Simulation summary

compound	symmetry	case	functional	remark	result	experiment
GdRu$_{4}$Sn$_{6}$	I$\bar{4}$2m	-	DFT (r2SCAN)	-	density 9.13 g/cm³; cohesive energy 4.76 eV/atom; states at Fermi level 0.59 per eV per atom	-
LaTiVO$_{6}$	Cm	-	DFT (r2SCAN)	-	density 4.72 g/cm³; energy above competing phases 122 meV/atom; cohesive energy 6.55 eV/atom	-
SrClF	F-43m	-	PET-OMAD-S (machine-learned potential)	doubtful: the cell and its end members may not have kept one structure	energy of mixing from SrF2 and SrCl2 in the Fm-3m structure 194.6 meV/atom	-
TlMn$_{2}$CrO$_{6}$	P$\bar{1}$	-	r2SCAN+rVV10	-	shear modulus 38 GPa; Young's modulus 92 GPa	-
AuCu$_{2}$In	P$\bar{3}$m1	-	PET-MAD-S 1.6 (machine-learned potential)	-	elastic constant C44 55.17 GPa; Poisson's ratio (Hill average) 0.389; longitudinal speed of sound in a polycrystal 3.485 km/s; transverse speed of sound in a polycrystal 1.483 km/s; elastic Debye temperature 197.5 K	-
LuAuSn	F-43m	-	PET-OMAD-S (machine-learned potential)	-	volume 24 Å³/atom	volume = 23.58 Å³/atom (diffraction)
zincblende cadmium(II) selenide	-	+0.5% (001) biaxial strain	HSEsol	-	calculated band gap 1.4 eV	unstrained CdSe (zincblende, F-43m): band gap = 1.7 eV (300 K)
HfGeTe	P4/nmm	-	DFT (r2SCAN)	-	bulk modulus 40 GPa	-
TlTaSBr$_{4}$	C2	-	vdW-DF-cx	-	volume 29 Å³/atom	-
KV$_{4}$C$_{2}$O$_{3}$	P6$_{3}$/mmc	-	DFT (r2SCAN)	-	density 5.20 g/cm³; cohesive energy 5.82 eV/atom; states at Fermi level 0.274 per eV per atom	-
SnGeSi$_{4}$	I$\bar{4}$m2	-	GFN1-xTB (tight binding)	without LO-TO splitting	highest zone-center phonon frequency 455 cm-1	-
CrSeI	F$\bar{4}$3m	-	DFT-PBE	-	density 5.08 g/cm³; energy above competing phases 17 meV/atom; cohesive energy 3.15 eV/atom	-
Au$_{2}$BeGa$_{2}$	P3m1	-	DFT (r2SCAN)	-	density 10.74 g/cm³; cohesive energy 3.32 eV/atom; states at Fermi level 0.254 per eV per atom	-
RbSc$_{5}$Te$_{8}$	C2/m	temperature: 300	Boltzmann equation in PET-MAD, on a structure that the potential relaxed and DFT didn't	-	mean lattice thermal conductivity at 300 K by the Boltzmann equation in a learned potential 0.85 W/(m K); lattice thermal conductivity in its best direction at 300 K by the Boltzmann equation in a learned potential 1.20 W/(m K); lattice thermal conductivity in its worst direction at 300 K by the Boltzmann equation in a learned potential 0.57 W/(m K); ratio of the best direction's lattice thermal conductivity to the worst's at 300 K by the Boltzmann equation in a learned potential 2.11; mean lattice thermal conductivity with one isotope of each element at 300 K by the Boltzmann equation in a learned potential 0.86 W/(m K); mean width of the phonons, as a share of their frequency, at 300 K by the Boltzmann equation in a learned potential 3.8 %	-
B2 nickel monoaluminide	-	-	PET-OMAD-S (machine-learned potential)	-	volume 12 Å³/atom	volume = 11.96 Å³/atom (diffraction)
NiThO$_{3}$	Pm$\bar{3}$m	-	r2SCAN+U	-	largest atomic moment 1.55 μB; magnetisation 0.00 T; lead of parallel spins over the best other order -256 meV per magnetic atom	-
Heusler Rh2CuSn	Fm-3m	-	DFT (r2SCAN)	-	density 11.06 g/cm³; energy above competing phases -88 meV/atom; cohesive energy 4.88 eV/atom; states at Fermi level 0.39 per eV per atom	-
Ca3NP	Pm-3m	-	DFT (LDA)	-	hole mass (harmonic mean over directions) 0.219 m_e	-
Cu$_{2}$PdCl$_{4}$	C2/m	spin-unpolarized	HSEsol	-	calculated band gap 2.3 eV	-
TaW$_{2}$Nb	F$\bar{4}$3m	-	DFT-PBE	-	density of states within about 0.2 eV of the Fermi level 0.659 states/eV per atom; mean Fermi velocity 7.146 10⁵ m/s	-
FeCl$_{3}$ (iron trichloride)	R$\bar{3}$c	-	r2SCAN+U+rVV10 fit to orders, mean field	-	mean-field Néel temperature by the fit to orders 477 K	-
UPd4Au	F-43m, cubic	-	DFT-PBE	-	density 13.48 g/cm³; energy above competing phases 16 meV/atom; cohesive energy 4.40 eV/atom; states at Fermi level 1.87 per eV per atom	-
hexagonal close-packed elemental lead	-	-	DFT-PBE	-	volume 32 Å³/atom	volume = 29.31 Å³/atom (diffraction)
NaSbF$_{6}$ (sodium antimony hexafluoride)	Fm$\bar{3}$m	at a pressure of 2.5 GPa	DFT-PBEsol	-	volume 17 Å³/atom	NaSbF6 (Fm-3m) at ambient pressure: volume = 17.13 Å³/atom (diffraction)
RbCdAuS2	Pcca	-	DFT-PBE	-	density 5.24 g/cm³; energy above competing phases 9 meV/atom; cohesive energy 2.86 eV/atom	-
Cs2PdBr4	Cmce	no spin	r2SCAN+rVV10	-	formation energy -1.4 eV/atom	-
zincblende zinc monosulfide	-	-	DFT (r2SCAN)	-	hole mass (harmonic mean over directions) 0.399 m_e	hole mass = 0.59 m_e (zincblende, 300 K)
AlAsO$_{4}$ (aluminum orthoarsenate)	I4$_{1}$md	compare: structure	DFT (LDA)	-	volume in LDA 8.80 Å³ per atom; formation energy in LDA -2.343 eV per atom	AlAsO4 (P3121): volume = 13.63 Å³/atom (293 K, diffraction), formation enthalpy = -1431.1 kJ/mol, or -2.4721 eV/atom (298.15 K)
Al$_{2}$TeO$_{6}$	P$\bar{3}$1m	-	DFT (r2SCAN)	-	mean electron effective mass 0.37 m_e	-
YSc$_{2}$N$_{3}$	Immm	carbon substitutional on nitrogen (C$_{N}$) (site 2 of 2), dopant: C, 16.7%	DFT-PBEsol	doubtful	net spin moment of the cell 0.178 μB; largest spin moment on one atom 0.077 μB	-
K$_{2}$Pb$_{2}$O$_{3}$	I2$_{1}$3	-	DFT (r2SCAN)	-	volume 22 Å³/atom	volume = 21.31 Å³/atom (diffraction)
MnSO$_{4}$ (manganous sulfate)	I$\bar{4}$2m	start: r²SCAN	spin-polarised G₀W₀@r2SCAN (with PBE+U's spin-orbit coupling added)	-	band gap by G0W0 from r2SCAN with spin-orbit coupling 7.43 eV; splitting of the conduction edge between the spins by G0W0 from r2SCAN with spin-orbit coupling 0.00 eV; margin from the conduction edge up to the lowest empty d level by G0W0 from r2SCAN with spin-orbit coupling 0.27 eV	-